Simulation summary

rock-salt cadmium selenide, ε_biax = +2% in the (001) plane, all other strains zero
functional: HSE12
remark: without LO-TO splitting
maximum zone-center phonon frequency (no LO-TO splitting): 86 1/cm
measured: unstrained CdSe (wurtzite, P63mc): zone-centre TO phonon 174 cm⁻¹ (E1, Raman)

tetragonal ZnSiSb2 (space group No. 122), (100) plane strained biaxially by +0.5%
functional: r2SCAN
remark: without LO-TO splitting
maximum zone-center phonon frequency (no LO-TO splitting): 339 1/cm

cubic indium(III) arsenide (InAs) (space group No. 205)
functional: WC
remark: without LO-TO splitting
maximum zone-center phonon frequency (no LO-TO splitting): 217 1/cm
measured: InAs (F-43m): highest zone-centre phonon 215 cm⁻¹ (polycrystal, far-infrared reflectivity)

monoclinic Rb2WO2F4 (space group No. 12), in the K2WO2F4 lattice
functional: r2SCAN
remark: without LO-TO splitting
maximum zone-center phonon frequency (no LO-TO splitting): 889 1/cm

rhombohedral Mg3Al2Se6 (space group No. 146)
functional: r²SCAN+rVV10
remark: without LO-TO splitting
maximum zone-center phonon frequency (no LO-TO splitting): 365 1/cm

tetragonal EuPtGe3 (space group No. 107)
functional: r2SCAN
remark: without LO-TO splitting
maximum zone-center phonon frequency (no LO-TO splitting): 232 1/cm

orthorhombic V2O3F (space group No. 38)
functional: r²SCAN+U
remark: without LO-TO splitting
maximum zone-center phonon frequency (no LO-TO splitting): 730 1/cm

MgNbNi2 (space group Fm-3m)
functional: PET-OMat-S (machine-learned potential)
remark: without LO-TO splitting
maximum zone-center phonon frequency (no LO-TO splitting): 314 1/cm

tetragonal Ti2GaSn (space group No. 119)
functional: PET-OMat-S (machine-learned potential)
remark: without LO-TO splitting
maximum zone-center phonon frequency (no LO-TO splitting): 272 1/cm

monoclinic ordered Tl2S0.5Se0.5 (space group No. 12)
functional: rVV10
remark: without LO-TO splitting
maximum zone-center phonon frequency (no LO-TO splitting): 168 1/cm

rhombohedral ordered CdS0.2Te0.8 (space group No. 160), +0.8% [1-100] uniaxial strain
functional: r2SCAN
remark: without LO-TO splitting
maximum zone-center phonon frequency (no LO-TO splitting): 267 1/cm

monoclinic ordered GeS0.2Se0.2Te0.6 (space group No. 8), (001) plane strained biaxially by +2%
functional: PET-OMAD-S (machine-learned potential)
remark: without LO-TO splitting
maximum zone-center phonon frequency (no LO-TO splitting): 236 1/cm